First-principles data

With DFT-PBEsol, we obtain for NaSr2AcTe2Se2 (P2/m) (+1% uniaxial strain along [010]) (remark: doubtful) a static dielectric constant κ of 15.
With DFT-PBEsol, we obtain for LiZn2InO4 (I-42m, No. 121) (remark: doubtful) a static dielectric constant κ of 9.
With DFT-r2SCAN, we obtain for CaNbO2N (Pmc21) a static dielectric constant κ of 49.
Calculations on Cs2CdP2O7 (Pnma, No. 62) with DFT-r2SCAN yield a static dielectric constant κ of 6.
With r2SCAN and r2SCAN+rVV10, we obtain for InSnF3 (Cm, No. 8) a static dielectric constant κ of 20.
Calculations on K2CaV2O7 (P-1, No. 2) with DFT-r2SCAN yield a static dielectric constant κ of 8.
With r2SCAN and HSE06, we obtain for PdIrF6 (R-3, No. 148) a static dielectric constant κ of 5.
Calculations on RbKCdO2 (I4mm, No. 107) with DFT-PBEsol yield a static dielectric constant κ of 7.
Calculations on Ge2SnN4 (R3m) with DFT-PBEsol (remark: doubtful) yield a static dielectric constant κ of 18.
With r2SCANh, we obtain for ordered ZnTe0.5S0.5 (Pna2_1, No. 33) a static dielectric constant κ of 9.
With DFT-r2SCAN, we obtain for orthorhombic MgB12C2 a static dielectric constant κ of 12.
With r2SCAN+U and HSE06, we obtain for Na2CoSi4O10 (P-1) a static dielectric constant κ of 6.
Calculations on LaMg2VN4 (Pmn21) with DFT-r2SCAN yield a static dielectric constant κ of 15.
Calculations on LaYO4 (P1, No. 1) with DFT-r2SCAN yield a static dielectric constant κ of 14.
With DFT-r2SCAN, we obtain for SrZnSn(PO4)2 (P-1, No. 2) a static dielectric constant κ of 9.
With DFT-r2SCAN, we obtain for TiMnCoGe (F-43m, No. 216) a static dielectric constant κ of 56.
With DFT-PBEsol, we obtain for PbPtWO6 (P312, No. 149) (remark: doubtful: two programs disagree under PBEsol) a static dielectric constant κ of 27.
Calculations on CaZnOS (P63mc) (+1.5% uniaxial strain along [11-20], other dimensions held) with DFT-r2SCAN yield a static dielectric constant κ of 11.
Calculations on anticotunnite Li2S (-1.5% (100) biaxial strain) with DFT-r2SCAN yield a static dielectric constant κ of 13.
Calculations on ordered Cu2ZnSiSe2.5S1.5 (P1, No. 1) ([001], [100] shear strain component = +4.5%) with DFT-PBEsol (remark: doubtful) yield a static dielectric constant κ of 11.
With DFT-r2SCAN, we obtain for RbMgH2F (P4/mmm, No. 123) a static dielectric constant κ of 8.
With DFT-PBEsol, we obtain for LiZnSBr (P3m1, No. 156) a static dielectric constant κ of 7.
In the lab, SrY2O4 (Pnma) shows a static permittivity of 15.4 (polycrystal, microwave measurement at 11 GHz). Calculations on SrY2O4 (Pnma, No. 62) with DFT-HSE06 yield a static dielectric constant κ of 19.
Calculations on Se2S (P1, No. 1) with r2SCAN and r2SCAN+rVV10 yield a static dielectric constant κ of 6.